First-principles data

According to the Hubbard-I limit (on PBEsol, with multiplets scaled to measurement), Sm5CuBi3 [P-62m] has a height of the empty 4f level above the Fermi level of 0.49 eV and a valence of the lanthanide in the Hubbard-I limit of 3.